Simulation summary

monoclinic LiAg2GaF6 (space group P2_1/c); HSE06 hybrid DFT; calculated direct gap Eg^dir 4.18 eV; calculated Eg^SOC 4.02 eV; calculated smallest direct gap including spin–orbit coupling (SOC) 4.02 eV
orthorhombic K7NbP4 (space group Pmn2_1); HSE06 hybrid DFT; calculated direct gap Eg^dir 2.13 eV; calculated Eg^SOC 2.11 eV
monoclinic Ba3U2PuO9 (space group Cm); HSE06 hybrid DFT; calculated direct gap Eg^dir 2.07 eV
BiAsS3 (space group Pnma); HSE06+D3; calculated direct gap Eg^dir 1.76 eV; mass per unit volume 5.71 g/cm³; energy above the convex hull of competing phases 41 meV atom⁻¹
delafossite AgAlO2 (space group R-3m); HSE06 hybrid DFT; calculated direct gap Eg^dir 4.16 eV; calculated Eg^SOC 2.83 eV; mass per unit volume 6.28 g/cm³; energy above the convex hull of competing phases -32 meV atom⁻¹ [measured: band gap 3.2 eV (3-layer polytype, powder, diffuse reflectance)]
monoclinic C12H17NS2 (space group P2_1); HSE06 hybrid DFT; calculated direct gap Eg^dir 3.92 eV; calculated Eg^SOC 3.92 eV
LaVN3 (space group P1); HSE06 hybrid DFT; calculated direct gap Eg^dir 2.01 eV; calculated Eg^SOC 1.61 eV
trigonal Hg3CrSe2F6 (space group P-3m1); HSE06 hybrid DFT; calculated direct gap Eg^dir 3.01 eV; calculated Eg^SOC 2.95 eV
monoclinic VSb3(PO4)4 (space group Pm); HSE06 hybrid DFT; calculated direct gap Eg^dir 2.67 eV; calculated Eg^SOC 2.59 eV
rhombohedral Mg2InIrO6 (space group R3); r2SCAN meta-GGA; calculated direct gap Eg^dir 0.36 eV; calculated Eg^SOC 0.30 eV
monoclinic NdYCrN4 (space group P2_1/m); HSE06 hybrid DFT (remark: 4f levels left out); calculated direct gap Eg^dir 2.32 eV
trigonal AgCuNiF6 (space group P-31c); r2SCAN+U; calculated direct gap Eg^dir 0.43 eV
tetragonal FrLiZnTe2 (space group I-4m2); r2SCAN+rVV10; calculated direct gap Eg^dir 1.90 eV; calculated Eg^SOC 1.61 eV; calculated smallest direct gap including spin–orbit coupling (SOC) 1.61 eV
orthorhombic CuTa2O6 (space group Pmmm); HSE06 hybrid DFT; calculated direct gap Eg^dir 3.37 eV; calculated Eg^SOC 3.22 eV [measured: CuTa2O6 (phase not stated): band gap 2.4 eV (approximate)]
monoclinic Ag2TeS3 (space group C2/c); HSE06 hybrid DFT; calculated direct gap Eg^dir 0.51 eV; calculated Eg^SOC 0.49 eV; calculated smallest direct gap including spin–orbit coupling (SOC) 0.49 eV
monoclinic Pr2Si2O7 (space group P2_1/c); HSE06 hybrid DFT (remark: 4f levels left out); calculated direct gap Eg^dir 6.85 eV